Computed values

Compound; Symmetry; Functional; Result; experiment
Al1 F6 In1 Mg1; P312; GW (G0W0 from r²SCAN); "computed min. direct gap 7.53 eV; quasiparticle renormalization factor Z at the VBM 0.84; Z(CBM) 0.86; computed fundamental gap including spin–orbit effects 7.32 eV; computed spin-orbit-corrected direct band-gap energy 7.51 eV"; -
Al1 Ca1 Mg1 N4 P1; Pc; HSE06; computed min. direct gap 4.36 eV; -
Ce1 Cl3 F1; C2/m; HSE06; "computed min. direct gap 2.17 eV; computed fundamental gap including spin–orbit effects 1.96 eV; computed spin-orbit-corrected direct band-gap energy 1.99 eV"; -
Br3 Ca6 N1 P2; C2/m; HSE06; "computed min. direct gap 2.68 eV; computed fundamental gap including spin–orbit effects 2.56 eV"; -
half-Heusler LiAlGe; -; HSE06; "computed min. direct gap 2.15 eV; computed fundamental gap including spin–orbit effects 0.35 eV"; -
Na2ZnNiO4; P2/c; r²SCAN+U; computed min. direct gap 1.33 eV; -
Fr2PuF6; P-3m1; HSE06; computed min. direct gap 3.98 eV; -
BiAlTeCl4; I-4; HSE06; "computed min. direct gap 2.86 eV; computed fundamental gap including spin–orbit effects 1.40 eV; computed spin-orbit-corrected direct band-gap energy 1.44 eV"; -
Sr2Zn3(PO4)2(TeO3)2; P21/c; r²SCAN; "computed min. direct gap 4.52 eV; computed fundamental gap including spin–orbit effects 4.39 eV"; -
CmHPo; P-6m2; HSE06; "computed min. direct gap 2.29 eV; computed fundamental gap including spin–orbit effects 1.43 eV"; -
Ga1 O6 Te1 Y1; P-31c; HSE06; computed min. direct gap 5.38 eV; -
Al1 Cu2 In1 Te4; I-42m; r²SCAN+rVV10; computed min. direct gap 0.65 eV; -
Ge1 Se4 Zn2; I-42m; HSE06; "computed min. direct gap 2.53 eV; computed fundamental gap including spin–orbit effects 2.40 eV"; -
high quartz (silicon(IV) oxide); -; HSE06; computed min. direct gap 7.70 eV; SiO2 (P42/mnm): optical gap 8.75 eV (single crystal, 290 K, optical absorption threshold)
Ni1 O24 P6 Zr4; Pc; HSE06; computed min. direct gap 4.70 eV; -
C1 Cl7 Tc1; P-1; r²SCAN+rVV10; computed min. direct gap 1.66 eV; -
In2 O7 Ti2; C2/m; HSE06; computed min. direct gap 4.86 eV; -
Ca2Te7O16; C2; HSE06; "computed min. direct gap 4.17 eV; computed fundamental gap including spin–orbit effects 4.03 eV; ρ 4.67 g cm⁻³; energy relative to the most stable decomposition products 68 meV/atom"; -
C14H14N4O3S; P21; r²SCAN+rVV10; computed min. direct gap 2.85 eV; -
Al4 Mg2 O18 Si5; P1; HSE06; "computed min. direct gap 6.27 eV; computed fundamental gap including spin–orbit effects 6.27 eV"; -
Ba1 O4 Tc1; I41/a; HSE06; computed min. direct gap 1.86 eV; -
Br8 Pb2 Pt1; C2/m; r²SCAN+rVV10; "computed min. direct gap 1.54 eV; computed fundamental gap including spin–orbit effects 1.31 eV"; -
TlPuCl4; C2/c; HSE06; computed min. direct gap 3.46 eV; -
Rb2 S4 U1 Y1; P2/m; HSE06; computed min. direct gap 0.69 eV; -
Y2CuB4O10; P21/c; HSE06; computed min. direct gap 3.94 eV; -
TlRa2Cu2CmO7; Pmm2; HSE06; computed min. direct gap 2.22 eV; -
MgMoTeO6; P21212; GW (G0W0 from r²SCAN); "computed min. direct gap 5.07 eV; quasiparticle renormalization factor Z at the VBM 0.77; Z(CBM) 0.79; computed fundamental gap including spin–orbit effects 4.98 eV; computed spin-orbit-corrected direct band-gap energy 5.04 eV"; -
As3 In5 P2; R3m; HSE06; computed min. direct gap 0.73 eV; As3 In5 P2 (alloy, F-43m): band gap 0.79 eV (film, 77 K, photoluminescence)
Br1 Cl5 Cs2 Tc1; I4mm; HSE06; computed min. direct gap 3.22 eV; -
Li2 Mn3 O8 Rh1; C2/m; HSE06; computed min. direct gap 2.35 eV; -
CuPd3O8; C2/m; HSE06; computed min. direct gap 1.08 eV; -
Ag1 Cu4 O12 P3; C2/c; HSE06; computed min. direct gap 3.14 eV; -